First-principles data

Compound	Space group	Case	Functional	Remark	Result	measured
BiO2	C2/c	-1.6% uniaxial strain along [100]	HSE06 hybrid DFT	doubtful: this method may have relaxed the cell to another structure than the given one	computed direct band gap 2.707 eV	unstrained BiO2 (C2/c): optical gap 2.0 eV (at an unstated temperature)
orthorhombic V11Mn	Immm, No. 71	-	r2SCAN meta-GGA	-	density ρ 6.574 g/cm³; avg. NN distance r_NN 2.530 Å; lattice parameter a 4.175 Å; b lattice parameter 5.929 Å; lattice parameter c 12.56 Å; mean bond length between the Mn site and its 8 nearest neighbours 2.517 Å	-
rhombohedral Cs3Ce3ThTe8	R-3m, No. 166	-	r2SCAN+rVV10	-	energy above hull (E_hull) 10 meV atom⁻¹; E_coh 4.40 eV per atom; density ρ 5.17 g/cm³; energy of formation including the spin-orbit interaction -1.612 eV per atom	-
tetragonal SrBiSb2	P4/mmm, No. 123	-	r2SCAN+rVV10	-	Bi NQCC (absolute value) 404 MHz; highest nuclear quadrupole resonance frequency of bismuth 67.3 MHz; V_zz(Sb) 30.0 ×10²¹ V/m²; EFG asymmetry parameter η at the Sb site 0.02; Sb NQCC (absolute value) 393 MHz; highest nuclear quadrupole resonance frequency of antimony 118 MHz	-
triclinic V2W3	P-1, No. 2	-	r2SCAN meta-GGA	-	G 94.6 GPa; E 254 GPa; Poisson ratio (ν) 0.34; density ρ 14.6 g/cm³; inverse volume compressibility 270 GPa; universal anisotropic index 0.34	-
rhombohedral MgCdTeSe	R3m, No. 160	vacant Te site	r2SCAN+rVV10 with HSE06 band edges	-	zero-phonon line for electron capture in charge state +2 1.12 eV; classical ΔE_b for nonradiative electron capture at charge +2 0.00 eV	-
RbAu (110) [Pm-3m] grown on CsPbBr3 (110) [Pm-3m]	-	-	r2SCAN+rVV10	-	ideal work of separation 0.66 J m-2; minimum atom–atom distance between film and substrate 2.81 Å	-
Sb4Te3	R-3m	-1.2% uniaxial strain along [0001]	DFT-LDA	-	computed band gap 0.0 eV	-
triclinic LiMo3O4(PO4)3	P-1, No. 2	-	r2SCAN+U	-	electron effective mass 8.30 mₑ	-
monoclinic SnGeTe2	Pm, No. 6	Sn 3d5/2	HSE06 hybrid DFT	-	binding energy with respect to the top of the valence band 483.10 eV	-
amorphous Hf0.63Zr0.37O2	-	-	r2SCAN with HSE06's shift	a learned potential made the glass	computed optical band gap (Tauc) 5.212 eV; index of refraction (n) for 633 nm light 2.135	-
trigonal HfRuI6	P-31m, No. 162	-	B1WC	-	computed band gap 2.3 eV	-
orthorhombic K2P2S6	Immm, No. 71	-	r2SCAN+rVV10 shifted to the HSE06 gap	-	static refractive index n(0) 2.11; high-frequency dielectric constant 4.44; optical constant n at 589 nm 2.21; Δn (long-wavelength limit) 0.208; birefringence value (Δn) at λ = 589 nm 0.259; direct absorption edge (α = 1 μm⁻¹) 2.91 eV	-
La2PN	R-3m	-	HSEsol	-	total magnetic moment per atom 0.0 Bohr magnetons per atom	-
perovskite LaTiO3 (001)	Pnma, No. 62	-	r2SCAN+U	with the H2O split	adsorption energy of H2O at a cation site -1.95 eV; cation-site adsorption energy of CO relative to that of H2O 0.69 eV	-
hexagonal Nb2GaN	P63/mmc, No. 194	-	r2SCAN meta-GGA	-	ρλ along the worst axis 29.7 ×10⁻¹⁶ Ω m²	-
cubic Rh2ZnIn	Fm-3m, No. 225	-	r2SCAN+rVV10	-	density ρ 10.88 g/cm³; signed distance to the hull of all other phases (positive above) -9 meV atom⁻¹; E_coh 4.51 eV per atom; DOS at the Fermi level 0.31 per eV per atom	-
triclinic TaNb3Mo	P-1, No. 2	-	GGA-PBEsol	-	density of states N(E) averaged over approximately E_F ± 0.2 eV 1.127 states/eV per atom; shear modulus (VRH average) 47.93 GPa; Young's modulus (Voigt–Reuss–Hill average) 133.3 GPa; Poisson's ratio (Voigt–Reuss–Hill average) 0.390; longitudinal sound velocity v_l (polycrystalline) 4.963 km/s; isotropic aggregate V_S 2.105 km/s	-
tetragonal HfAlC2	P4/mmm, No. 123	uniaxially strained by +2.4% along [001], zero transverse strain	vdW-DF-cx	-	density of states N(E) averaged over approximately E_F ± 0.2 eV 0.610 states/eV per atom; average v_F 4.316 10⁵ m/s; strain energy 6.563 meV atom⁻¹; stress along the uniaxial loading direction (positive for tension) 7.871 GPa	-
orthorhombic Cs2RbScBi2	Ibam, No. 72	-	HSE06 hybrid DFT	-	computed band gap 1.1 eV	-
monoclinic IrP3O9	Cc, No. 9	-	r2SCAN meta-GGA	-	bulk elastic modulus 66 GPa	-
cubic Ca6MnO8	Fm-3m, No. 225	-	r2SCAN+U	-	ΔE to next VB (same spin) 0.00 eV	-
orthorhombic BaCuAsS3	Pbam, No. 55	-	r2SCAN meta-GGA	-	mean Bader effective charge Q_B of Ba 1.50 e; mean Bader effective charge Q_B of Cu 0.50 e; mean Bader effective charge Q_B of As 0.78 e; mean Bader effective charge Q_B of S -0.93 e	-
corundum (Al2O3)	-	complex formed by an Y substitutional on Al and an Y substitutional on Al	PBE0	-	charge-state transition level (+2/+1) referenced to the VBM 0.57 eV; charge-state transition level (+1/0) referenced to the VBM 0.95 eV; acceptor ionization energy (0/-1) 8.26 eV	-
tetragonal Hg5S2Se2Te	I-4m2, No. 119	-	PET-OMat-S (machine-learned potential)	-	lowest optical-branch frequency at the BZ center (negative for an imaginary mode) 15.75 cm-1	-
amorphous Al0.68Ti0.22Si0.1O1.66	-	-	r2SCAN+rVV10	a learned potential made the glass	density ρ 3.314 g/cm³; E 139.181 GPa; mean cationic coordination number ⟨CN⟩ 4.777; mean bond distance 1.832 Å; energy of formation -3.197 eV per atom	-
monoclinic Li2AgPbCl6	C2/c, No. 15	-	r2SCAN+rVV10	-	mean Li Bader volume 3.6 Å3; mean Ag Bader volume 18.8 Å3; mean Pb Bader volume 22.7 Å3; mean Cl Bader volume 30.3 Å3	-
trigonal CaRhO6I	P312, No. 149	-	HSE06 hybrid DFT	-	computed direct band gap 3.594 eV	-
Y4BSeS2	I-4m2	-	r2SCAN meta-GGA	-	bulk elastic modulus 88 GPa	-
tetragonal V5Si3	-	-	r2SCAN meta-GGA	-	cell volume per atom 13 Å³/atom	volume 13.21 Å³/atom (diffraction)
tetragonal Ga2GeTe	I-42d, No. 122	Si substitutional on Ga, at the chemical potential limit most favorable to the defect	r2SCAN+rVV10 with HSE06 band edges	-	formation energy at the VBM for charge state +1 0.60 eV; formation energy at the VBM for charge state -1 2.65 eV	-
hexagonal K2CaSi2O5(CO3)	P6322, No. 182	-	r2SCAN meta-GGA	-	V_zz(K) -0.52 ×10²¹ V/m²; EFG asymmetry parameter η at the K site 0.00; K NQCC (absolute value) 0.755 MHz; highest nuclear quadrupole resonance frequency of potassium 0.378 MHz; V_zz(Ca) -2.35 ×10²¹ V/m²; EFG asymmetry parameter η at the Ca site 0.00	-